- WMoC (R3m): r²SCAN electronic density of states near the Fermi level (within about 0.2 eV) 0.457 states/eV per atom, ⟨v_F⟩ 6.095 10⁵ m/s
- C49 HfSi2 (Cmcm, no. 63), hafnium-site zirconium, 25% Zr: PBEsol electronic density of states near the Fermi level (within about 0.4 eV) 0.248 states/eV per atom
- NaN3 (R-3m), at 10 GPa: r²SCAN (V − V_0)/V_0 -19.69 %
- PtCoO2 (R-3m): PBEsol a 2.811 Å, c-axis lattice parameter 17.69 Å, density 11.77 g cm⁻³, average distance from each atom to its closest neighbor 1.912 Å, min. Pt–1NN distance 1.986 Å, distance from platinum to the furthest atom in its first coordination sphere 1.986 Å; vs experiment: a = 2.823, c = 17.808 Å (delafossite, hexagonal setting, powder XRD)
- ScPb3Se4 (Pm-3m): PET-OMAD-S (machine-learned potential) incompressibility 56 GPa
- Na4Sr2O(PO4)2 (I4/mmm): r²SCAN density 3.22 g cm⁻³, energy above the convex hull of competing phases 62 meV per atom, cohesive energy (E_coh) 4.95 eV/atom
- YScP2O8 (I-4m2, no. 119): PBE incompressibility 137 GPa
- (SCl2)(POCl3) (P-1, no. 2), anion: Cl: r2SCAN+D4 hydrolysis reaction energy ΔE for HCl generation -0.72 eV per H₂O
- Rb2AgBiCl6 (Fm-3m, no. 225), on the lattice of Cs2AgBiCl6: r²SCAN CBM effective mass 0.38 m_e
- RbTlO2 (R-3m): HSE06 calculated minimum direct band gap 2.16 eV
- TiW (Cmmm), +3% biaxial strain in the (010) plane, other dimensions held: EAM (force field) (remark: without LO-TO splitting) highest optical phonon frequency at Γ 242 cm-1
- TiSiC2 (P-4m2), -2% biaxial strain in the (110) plane: PBEsol volume per atom 11.5 Å3/atom
- SrZrN2 (R-3m, no. 166): PBE volume per atom 14.7 Å3/atom
- NaAg2F4 (I4/mmm): r²SCAN net spin moment 0.00 μB per atom
- ordered Al0.75In0.25P (P-43m, no. 215): PET-OMat-S (machine-learned potential) volume per atom 22.1 Å3/atom
- KCdAs (P4/nmm, no. 129): r2SCAN+rVV10 CBM effective mass 0.12 m_e
- ordered W0.5Mo0.5Si2 (Cmmm, no. 65), +3% biaxial strain in the (100) plane, other dimensions held: PET-OMAD-S (machine-learned potential) (remark: without LO-TO splitting) highest optical phonon frequency at Γ 376 cm-1
- La4NpS5 (I4/m, no. 87): time-dependent LDA TDDFT principal electron energy-loss peak position 26.9 eV
- Ra2CaF6 (P-3, no. 147): r2SCAN+rVV10 density 6.54 g cm⁻³, energy above the convex hull of competing phases 18 meV per atom, cohesive energy (E_coh) 5.36 eV/atom
- WMoS2O2 (Cmmm): PBE calculated E_g 0.00 eV
- CsBi3O4I2 (Amm2, no. 38): HSE06 calculated E_g 2.54 eV
- CsLaTe4 (P4/nbm): r2SCAN+rVV10 net spin moment 0.00 μB per atom
- AgMg26O27 (I4/mmm, no. 139): r²SCAN calculated E_g 0.43 eV
- BiTeI (P3m1, no. 156): r2SCAN+rVV10, averaged at 300 K average hole effective mass 0.80 m_e
- BaCu2Se2 (I4/mmm, no. 139), -1% biaxial strain in the (001) plane: PBE (remark: doubtful) orientationally averaged effective hole mass (harmonic average) 0.258 m_e
- La6MgIn (Fm-3m, no. 225): r²SCAN density 6.07 g cm⁻³, energy above the convex hull of competing phases 22 meV per atom, cohesive energy (E_coh) 3.67 eV/atom, Fermi-level density of states 1.23 per eV per atom
- Rb2SiTe3 (P-1): r2SCAN+rVV10 pressure coefficient of the mean refractive index 84.09 10⁻³ per GPa, max. stress optical coefficient (SOC) 102.09 per TPa, maximum acousto-optic figure of merit M_2 for longitudinal waves 290.27 10⁻¹⁵ s³/kg, Brillouin figure (n⁷p²/ρv)_max 1827 10⁻⁹ m² s/kg
- Si, at 6 GPa: PBEsol (remark: doubtful) average linear thermal expansion coefficient at 300 K 0.411 10⁻⁶/K; vs experiment: Si (diamond, Fd-3m) at ambient pressure: linear thermal expansion coefficient 2.5 10⁻⁶/K (300 K)
- B1 RbF: HSE06@PBE calculated E_g 7.79 eV; vs experiment: band gap 10.3 eV
- cubic Rb3Bi: r2SCAN+rVV10 net spin moment 0.00 μB per atom
- Sr3InP3 (Pnma, no. 62): r2SCAN+rVV10 ΔH_f -1.17 eV/atom
- Mg2Hf3Ta2O13 (P1), no spin: PBE calculated minimum direct band gap 3.72 eV